Simulation summary

At the r²SCAN level, monoclinic ScCo$_{2}$Sr$_{2}$N$_{3}$ [C2/m, no. 12] shows an energy of formation of -0.93 eV per atom.
At the r²SCAN level, monoclinic TaHf$_{2}$Ca$_{3}$N$_{6}$ [C2/m, no. 12] shows an energy of formation of -1.70 eV per atom.
According to r²SCAN+U, K2NiF4-type CoLaSrO$_{4}$ [I4mm, no. 107] has a nearest neighbours (Co–O) of 1.90 Å, a nearest neighbours (La–O) of 2.41 Å and a nearest neighbours (Sr–O) of 2.48 Å.
At the r²SCAN+SOC level, the (100) surface of BaPdSiGe2 [I4mm] (6.8 Å film) shows a work function of 3.61 eV.
According to r²SCAN, orthorhombic AlCrHf [Amm2, no. 38] has an electrons per atom (filled shells, Hf 5d) of 3.0, a band centre from the Fermi level (filled shells, Hf 5d) of -1.77 eV, an electrons per atom (filled shells, Cr 3d) of 5.0, a band centre from the Fermi level (filled shells, Cr 3d) of -1.91 eV, an electrons per atom (filled shells, Al 3p) of 2.4 and a band centre from the Fermi level (filled shells, Al 3p) of -3.08 eV.
According to r²SCAN+rVV10, I-4 Zr3Te(110) on I4/mcm Pt3Ge(112) has a work of separation of 5.54 J/m², a shortest distance across of 2.64 Å and a contact potential of -1.50 eV.
At the r²SCAN+rVV10 level, rhombohedral Ga$_{2}$BaI$_{6}$ [R3, no. 146] shows an energy above hull of 5 meV/atom, a cohesive energy of 2.92 eV/atom, a density of 4.41 g/cm³ and a formation energy with spin-orbit coupling of -1.012 eV/atom.
At the r²SCAN level, a (0001) slab of rhombohedral hafnium monoboride [R$\bar{3}$m, no. 166] shows a surface energy of 2.01 J/m².
At the r²SCAN level, tetragonal Cu$_{2}$RuZr$_{3}$ [P4/mmm, no. 123] shows a wavelength (dip in reflectance) of 390 nm and a reflectance (dip in reflectance) of 39 %.
At the r²SCAN level, rhombohedral manganese carbodiimide [R$\bar{3}$m, no. 166] shows a hole mass (in the ab plane) of 1.4 m_e and a hole mass (along c) of 0.47 m_e.
According to HSE06, Pd on Mo's site in 2H-MoS2 [P63/mmc] has an emission width at 300 K (electron capture at charge 0) of 0.20 eV.
At the r²SCAN+rVV10 with HSE06 band edges level, a copper-on-bismuth antisite in monoclinic CuBiO$_{2}$ [P2$_{1}$/m, no. 11] (remark: further charges may be stable) shows a transition level above valence band (-1/-2) of 1.73 eV and a transition level below conduction band (-1/-2) of 0.10 eV.
According to r²SCAN, tetragonal AlCu$_{3}$ [P4/mmm, no. 123] has a field gradient Vzz (Al) of -0.69 ×10²¹ V/m², a field gradient's asymmetry (Al) of 0.00, a quadrupole coupling size (Al) of 2.46 MHz and a highest NQR line (Al) of 0.738 MHz.
According to r²SCAN+rVV10, monoclinic SnCa$_{2}$GeTe$_{4}$ [P2/m, no. 10] has a theoretical least direct gap of 1.31 eV and a theoretical band gap with spin-orbit coupling of 1.17 eV.
At the HSE06 level, La2Zr2Se7 [Fd-3m] shows an energy of formation of -1.78 eV per atom.
At the r²SCAN with spin–orbit coupling level, orthorhombic SnPtS [Pca2$_{1}$, no. 29] (remark: The undoped crystal's own electrons and holes change the coefficient by 10 μV/K or more up to 10¹⁹ per cm³ at 900 K, and the second set's often at heavier doping and lower temperature too. Those values hang on the gap, and on giving electrons and holes the same relaxation time. r2SCAN usually makes a gap too narrow. HSE06 gives these bands a gap of 1.03 eV) shows a undoped conductivity over relaxation time (a, 600 K) of 0.0053 ×10¹⁸ per Ω m s, a undoped conductivity over relaxation time (a, 900 K) of 0.12 ×10¹⁸ per Ω m s, a undoped conductivity over relaxation time (b, 600 K) of 0.0068 ×10¹⁸ per Ω m s, a undoped conductivity over relaxation time (b, 900 K) of 0.16 ×10¹⁸ per Ω m s, a undoped conductivity over relaxation time (c, 600 K) of 0.0067 ×10¹⁸ per Ω m s and a undoped conductivity over relaxation time (c, 900 K) of 0.15 ×10¹⁸ per Ω m s.
At the PET-OMat-S (machine-learned potential) level, trigonal Cu$_{2}$Ni$_{3}$Co [P$\bar{3}$m1, no. 164] shows a shear modulus (Hill average) of 77.60 GPa, a Young's modulus (Hill average) of 203.2 GPa, an elastic constant C11 of 311.8 GPa, an elastic constant C12 of 124.6 GPa, an elastic constant C13 of 100.9 GPa and an elastic constant C33 of 320.6 GPa.
According to r²SCAN+D3, amorphous Si16Te57.1Se26.9 (remark: a learned potential made the glass) has a formation energy of -0.065 eV/atom.
According to PET-OMAD-S (machine-learned potential), a neutral vacant selenium site in tetragonal HgCuAgGeSe$_{4}$ [I$\bar{4}$, no. 82] (32-atom cell, chemical potentials of the pure elements) has a defect formation energy of 1.50 eV.
According to r²SCAN+rVV10, monoclinic Au$_{2}$Cs$_{6}$ICl$_{2}$ [C2/m, no. 12] has an energy of formation of -1.22 eV per atom.
According to HSE06+D3, orthorhombic H$_{2}$HgNCl [Pmma, no. 51] (under uniaxial strain of +0.5% in the [010] direction) has a volume of 15.1 Å³ per atom.
At the r²SCAN level, zincblende aluminum arsenide [F$\bar{4}$3m, no. 216] shows a mean Bader basin volume (Al) of 7.4 Å³ and a mean Bader basin volume (As) of 38.4 Å³.
According to GGA-PBEsol, Zr4C2TeSe [P-6m2] has a bulk modulus of 157 GPa.
According to r²SCAN, tetragonal AuPdBa$_{4}$ [P4/mmm, no. 123] has a field gradient Vzz (Ba) of -0.11 ×10²¹ V/m², a field gradient Vzz (Pd) of -0.86 ×10²¹ V/m² and a field gradient's asymmetry (Pd) of 0.00.
According to r²SCAN, tetragonal AuPd$_{2}$Ba$_{5}$ [I4/mcm, no. 140] has a shear modulus of 7.9 GPa, a Young's modulus of 21.3 GPa, a Poisson ratio of 0.35, a density of 6.29 g/cm³, a hydrostatic bulk modulus of 24.1 GPa and a universal anisotropy index of 0.78.
At the r²SCAN+rVV10 level, rhombohedral Pt$_{3}$PdS$_{8}$ [R$\bar{3}$m, no. 166] shows an elastic constant (C11) of 169 GPa, an elastic constant (C12) of 55.0 GPa, an elastic constant (C13) of 16.4 GPa, an elastic constant (C33) of 36.1 GPa, an elastic constant (C44) of 8.5 GPa and an elastic constant (C14) of 1.8 GPa.
At the AM05 level, tetragonal Cs$_{2}$SbOF$_{5}$ [I4mm, no. 107] shows a theoretical smallest direct gap of 3.343 eV.
When SO2 (Aea2) is measured, the volume is 18.45 Å³/atom (143 K, diffraction). At the r²SCAN+rVV10 level, SO2 [Aea2] shows a volume of 17.0 Å³ per atom.
At the r²SCAN with HSE06 band edges level, magnesium replacing erbium in erbium pyrogermanate (Er$_{2}$Ge$_{2}$O$_{7}$) shows an emission width at 300 K (electron capture at charge 0) of 0.72 eV.
At the r²SCAN level, Au8InSi2 [C2/m] shows a colour CIELAB (L*) of 86, a colour CIELAB (a*) of -1, a colour CIELAB (b*) of 4 and a colour CIELAB (C*) of 4.
At the GGA-PBEsol level, a (100) slab of orthorhombic ordered Rb$_{0.5}$Li$_{0.5}$Br [Immm, no. 71] (6.4-Å-thick slab) shows a surface ionization energy of 5.78 eV.
According to r²SCAN, rhombohedral Ag$_{3}$NiMg$_{2}$ [R$\bar{3}$m, no. 166] has a lowest optical phonon at the zone centre (negative if imaginary) of -27.44 cm⁻¹.